When BaMg12Au6 (space group R-3m) (pH: 1) is calculated with a Pourbaix diagram (r2SCAN, with tabulated energies of ions and oxides), the Pourbaix decomposition energy at pH 1 and 0.7 V is 3.91 eV per atom, the mole fraction of constituent elements other than O and H leached or evolved as gas at 0.7 V, pH 1 is 68 % and the V(O-containing solid products)/V(parent) at pH 1, E = 0.7 V is 0.0.